1. cubic ordered CsI$_{0.25}$Cl$_{0.75}$ (space group No. 229): PBE m$_{e}$* 0.35 m_0
2. rhombohedral YIr$_{2}$Al (space group No. 166): PBEsol with the coupling to phonons electronic heat capacity coefficient γ$_{el}$ 6.79 mJ/(mol K²)
3. PtRu3 (space group Pmmm), on the lattice of PtCu3: r2SCAN DOS within ~0.2 eV of E$_{F}$ 0.873 states/eV per atom, Fermi-surface average of v$_{F}$ 5.517 10⁵ m/s, Drude plasma energy ħω_p averaged over directions 9.018 eV, ρ$_{0λ}$ averaged over transport directions 4.400 10⁻¹⁶ Ω m²
4. trigonal Li$_{3}$YSb$_{2}$ (space group No. 164): PBE ρ$_{calc}$ 4.59 g/cm³, energy above the convex hull of competing phases -22 meV atom⁻¹, cohesive energy of the solid 3.24 eV/atom, D(E$_{F}$) 0.05 per eV per atom
5. monoclinic KV$_{2}$O$_{5}$ (space group No. 9): r2SCAN net spin moment 0.0 Bohr magnetons per atom
6. tetragonal Mo$_{2}$RhAl$_{5}$ (space group No. 123): r2SCAN C$_{33}$ 254.2 GPa, C$_{44}$ 95.86 GPa, Poisson's ratio ν$_{H}$ in the Hill approximation 0.310, aggregate compressional wave velocity V$_{P}$ 6.581 km/s, polycrystalline shear wave velocity 3.455 km/s, Debye temperature derived from elastic moduli 468.4 K
7. rhombohedral cadmium titanate: PBE formation energy -2.3 eV/atom [expt.: formation enthalpy -1186.6 kJ/mol (hexagonal, 298 K)]
8. AlB2-type niobium diboride, -0.5% [0001] uniaxial strain: PBEsol average volume per atom 9 A^3/atom
9. Cs2AgAsBr6 (space group Fm-3m): PET-OMAD-S (machine-learned potential) Voigt–Reuss–Hill shear modulus 10.09 GPa, VRH-averaged elastic modulus E 26.91 GPa, C$_{11}$ 44.05 GPa, C$_{12}$ 18.34 GPa, C$_{44}$ 8.58 GPa, Poisson's ratio ν$_{H}$ in the Hill approximation 0.333
10. LaRh3B2 (space group P6/mmm): r2SCAN ρ$_{ab}$ (phonon-limited, 300 K) 70.84 μΩ·cm, 300 K lattice-scattering resistivity along c 16.71 μΩ·cm, electron-phonon coupling strength λ 0.882, electron MFP at room temperature 4.445 nm [expt.: electron–phonon coupling constant 0.43 (hexagonal kagome-layered structure, by McMillan's formula, heat capacity with McMillan formula)]
11. orthorhombic BaMgPt (space group No. 62): LDA average volume per atom 24 A^3/atom
12. CdZn3O4 (space group Cm): PET-OMAD-S (machine-learned potential) Voigt–Reuss–Hill shear modulus 29.91 GPa, VRH-averaged elastic modulus E 83.29 GPa, Poisson's ratio ν$_{H}$ in the Hill approximation 0.392, aggregate compressional wave velocity V$_{P}$ 5.283 km/s, polycrystalline shear wave velocity 2.225 km/s, Debye temperature derived from elastic moduli 320.2 K
13. tetragonal Rb$_{2}$MnCl$_{5}$ (space group No. 123), u: 8.0, double counting: following, kelvin: 600: PBEsol+DMFT at 600 K with U = 8 eV, paramagnetic max. long-lived local moment m$_{z}$ (DMFT, PM phase) 4.1 μ_B, maximum instantaneous local moment along a single axis (DMFT) 4.20 μ_B
14. rutile zinc fluoride, spin polarization neglected: r2SCAN ρ$_{calc}$ 4.96 g/cm³, cohesive energy of the solid 3.67 eV/atom [expt.: ZnF2 (P42/mnm): density 5 g/cm³ (298 K), cohesive energy 3.63 eV per atom (heats of formation)]
15. Rb3BiF6 (space group P-31c): r2SCAN ρ$_{calc}$ 3.94 g/cm³, energy above the convex hull of competing phases 35 meV atom⁻¹, cohesive energy of the solid 3.78 eV/atom
16. tetragonal YCuOS (space group No. 129): r2SCAN electronic contribution to the dielectric constant 6.47
17. BMgO10P3 (space group C2): HSE06 average volume per atom 12 A^3/atom
18. AuCd-type MoPt: PBE net spin moment 0.0 Bohr magnetons per atom
19. trigonal CaPb$_{2}$F$_{6}$ (space group No. 164): HSE06 calculated energy band gap 6.0 eV
20. WMo2S3Se3 (space group Cm), sheet, 1 layer: r2SCAN+D3(BJ) cleavage energy 0.4 J m-2
21. tetragonal YNi$_{2}$B$_{2}$C (yttrium nickel borocarbide) (space group No. 139), (001) biaxial strain, ε = -2%: PBEsol DOS within ~0.2 eV of E$_{F}$ 0.482 states/eV per atom, Drude plasma energy ħω_p averaged over directions 4.708 eV, bare in-plane plasma frequency ω$_{p}$,ab 4.746 eV, ω$_{p}$ ∥ c 4.631 eV, ρ$_{0λ}$ averaged over transport directions 9.765 10⁻¹⁶ Ω m², ab-plane ρ × λ 9.791 10⁻¹⁶ Ω m² [expt.: unstrained YNi2B2C (I4/mmm): plasma energy 4.25 eV (by reflectance and electron energy loss), plasma energy 4.25 eV (reflectance and EELS)]
22. trigonal Nb$_{2}$Si (space group No. 164): PBEsol ρ$_{0λ}$ averaged over transport directions 11.02 10⁻¹⁶ Ω m², ab-plane ρ × λ 10.14 10⁻¹⁶ Ω m², ρ$_{0λ}$ along c 13.35 10⁻¹⁶ Ω m², Poisson's ratio ν$_{H}$ in the Hill approximation 0.377, aggregate compressional wave velocity V$_{P}$ 5.651 km/s, polycrystalline shear wave velocity 2.509 km/s
23. CrCl3 (space group P63/mcm), double counting: following, kelvin: 600: PBEsol+DMFT at 600 K magnetic-ion contribution to the states at the poorer edge of the DMFT gap (0 if there is no gap or a wide band sets it) 71 %, average long-lived magnetic moment of the Cr atoms from DMFT 3.0 μ_B
24. rhombohedral Sc$_{2}$In$_{6}$SnC (space group No. 166): r2SCAN, for the best-conducting or the mean polarisation energy of the first plasmon for the polarisation of highest conductivity or averaged over polarisations 11.99 eV